With r2SCAN+rVV10 with HSE06 band edges, we obtain for interstitial Cd in Cd3ZnTe4 (space group I-42m) (remark: further charges may be stable) an E(2+/+) - E_VBM of 1.19 eV, an E_CBM - E(2+/+) of 0.52 eV, an E(+/0) - E_VBM of 1.36 eV and an E_CBM - E(+/0) of 0.35 eV.
With r2SCAN, we obtain for Nd₄O₄Se₃ (space group Amm2) (at a temperature of 600 K) an a-axis phonon thermal conductivity κph of 2.9 W m⁻¹ K⁻¹, a lattice thermal conductivity κl in the b direction of 3.5 W m⁻¹ K⁻¹ and a c-axis phonon thermal conductivity kph of 1.4 W m⁻¹ K⁻¹.
Calculations on RbLiCd₃O₄ (space group Cm) (+0.5% [010] uniaxial strain) with DD-r2SCANH yield a calculated smallest valence-to-conduction band gap at the same k-point of 2.872 eV.
Calculations on TiMo₂Se₂S₄ (space group P3m1) with r2SCAN+rVV10 yield a number of electrons in occupied 3p states per S atom of 4.3 and a sulfur 3p band centre (filled states only, Fermi level at zero) of -3.91 eV.
Calculations on TiAg₂ (space group P6/mmm) with r2SCAN yield an orbital-resolved DOS at EF for Ti 3d (eV⁻¹ per Ti atom) of 1.71 and an orbital-resolved DOS at EF for Ag 4d (eV⁻¹ per Ag atom) of 0.060.
With PBEsol, we obtain for CuIn₄AlS₈ (space group P4̄2m) a lowest q = 0 optical phonon frequency ν_opt (minus sign if imaginary) of 49.55 cm^-1.
With r2SCAN, we obtain for Sr₃Ga₃Al₈ (space group Immm) an imaginary dielectric function ε2 (interband only) at 3 eV of 17 and an imaginary dielectric function ε2 (interband only) at 5 eV of 3.7.
With optB88-vdW, we obtain for ZB InAs a cell volume per atom of 29.3 Å³/atom. When it is measured, the volume is 27.79 Å³/atom (diffraction).
With r2SCAN, we obtain for V₂NiCu (space group P4/mmm) an unscreened Drude ħω_p of 4.20 eV, a smallest eigenvalue of the unscreened plasma frequency tensor of 3.88 eV, a lowest bulk plasmon energy of 14.14 eV, a −ε1/ε2 at 633 nm of 0.07, an αs (opaque sample) of 38 % and a light transmittance τv of a 10 nm layer of 21 %.
With r2SCAN, we obtain for Rb₂Pb(CO₃)₂ (space group R3̄m) a cell volume per atom of 16.1 Å³/atom.
Calculations on Rb₂AcScS₄ (space group P2/m) with r2SCAN+rVV10 yield a Sc–S nearest-neighbor distance of 2.64 Å, an Ac–S nearest-neighbor distance of 2.94 Å and a Rb–S nearest-neighbor distance of 3.24 Å.
With HSE06, we obtain for the Sn_In–Mg_In complex in c-In₂O₃ a spin magnetic moment in the +1 charge state of 1 Bohr magnetons and a spin magnetic moment in the 0 charge state of 0 Bohr magnetons.
With r2SCAN with HSE06 band edges, we obtain for the Vac_Bi defect in Bi₁₄Mo₅O₃₆ (space group C2) (on the 4c site with fractional coordinates (0.24, 0.0, 0.81)) (remark: further charges may be stable) a zero-phonon energy for electron capture at a centre of charge +1 of 2.03 eV, a lattice relaxation energy for electron capture by the +1 charge state of 1.34 eV, a ⟨ħω⟩ (e⁻ capture, initial q = +1) of 78 meV and a classical CC-diagram barrier to nonradiative electron trapping by a defect of charge +1 of 0.09 eV.
With r2SCAN+rVV10, we obtain for K₆AlP₃ (space group P2₁/m) an average Bader charge of K of 0.73 e, an average Bader charge of Al of 1.90 e and an average Bader charge of P of -2.10 e.
With r2SCAN, we obtain for BaLaAuS₃ (space group Pnma) a modulus of rigidity of 16 GPa and a Young's modulus E of 42 GPa.
Calculations on IrPtZn₆ (space group Pmm2) with r2SCAN yield a C11 of 260 GPa, a C12 of 99.7 GPa, a C13 of 108 GPa, a C22 of 247 GPa, a C23 of 102 GPa and a C33 of 193 GPa.
With PBEsol, we obtain for the Hgᵢ⁰ defect in ordered Cd₀.₇₅Hg₀.₂₅Se (space group Pmc2₁) (cell size N_atoms = 32) a calculated widest band gap in the vicinity of the Fermi level of 0.321 eV and a calculated energy gap between occupied and unoccupied states of 0.321 eV.
With r2SCAN shifted to the HSE06 gap, we obtain for Ba(AsF₆)F (space group P1̄) a RI (long-wavelength limit) of 1.48, an electronic dielectric constant of 2.20, a refractive index at 589 nm of 1.49, a long-wavelength refractive-index anisotropy of 0.024, a birefringence at 589 nm of 0.025 and an Abbe coefficient of 97.
Calculations on SrLu₂O₄ (space group Cmcm) with r2SCAN yield a single-axis rms displacement u_rms (Sr, 298 K) of 0.078 Å, a single-axis rms displacement u_rms (Lu, 298 K) of 0.065 Å and a single-axis rms displacement u_rms (O, 298 K) of 0.077 Å.
With r2SCAN, we obtain for MgAl₂Si₂ (space group P3̄m1) a ΔE for the lowest-energy site swap of two unlike atoms of 1.14 eV.
With r2SCAN+rVV10, we obtain for ordered K₀.₅Li₀.₅NpSe₂ (space group Cmcm) an occupied Se 4p band center relative to the valence band maximum of -2.99 eV.
Calculations on RbErTe₂ (space group R3̄m) with MACE-MPA-0 (machine-learned potential) (remark: without LO-TO splitting) yield a highest optical phonon frequency at Γ of 128 cm^-1.
Calculations on ZnSiN2 (space group I-42d) with r2SCAN yield a Si–N nearest-neighbor distance of 1.75 Å and a Zn–N nearest-neighbor distance of 2.04 Å.
With r2SCAN+rVV10, we obtain for amorphous Zn53Ga38Hf9 oxide (remark: a learned potential made the glass; this method failed its lab check; its conductivities tend to be low) a kAF (T = 300 K) of 0.786 W m⁻¹ K⁻¹ and a thermal diffusivity a (T = 300 K) of 0.296 mm²/s.